Computed values

Compound	Space group	System	Theory	Bulk modulus B [GPa]	experiment
gadolinium aluminum carbide Gd₃AlC	#221	-	DFT-r2SCAN	75	-
intermetallic LaCuZn₂Al	#44	-	DFT-r2SCAN	82	-
intermetallic Sr₂Au₅Al₅	#38	-	DFT-r2SCAN	83	-
Ni3Cu3Zn2	Pmmm	-	DFT-r2SCAN	174	-
In₄Sb₂S₉	#165	-	DFT-r2SCAN	76	-
Zr₂Se₃S₃	#6	-	r2SCAN+rVV10	40	-
lanthanum yttrium iron silicide LaYFe₂Si₄	#6	-	DFT-r2SCAN	97	-
intermetallic Ti₃RhCo₄Ir₄	#10	-	PET-OMat-S (machine-learned potential)	228	-
TaV3O8	R-3	on the lattice of TaIr3O8	DFT-r2SCAN	218	-
indium aluminum phosphide InAlP₂	#115	-	DFT-r2SCAN	79	-
Zn3TiRh4	P4/mmm	-	DFT-PBEsol	209	-
rock-salt EuO	-	-	r2SCAN+D3	109	bulk modulus 92 GPa (single crystal, 78 K, adiabatic)